Experimental results

Q: What volume of the unit cell has been measured for Fe3H28S4O30 (P-1, Z = 1, diffraction)?
A: 614 Å³.

Q: What volume of the unit cell has been measured for PH6CNO3 (Pbca, Z = 8, 85 K, diffraction)?
A: 824.9 Å³.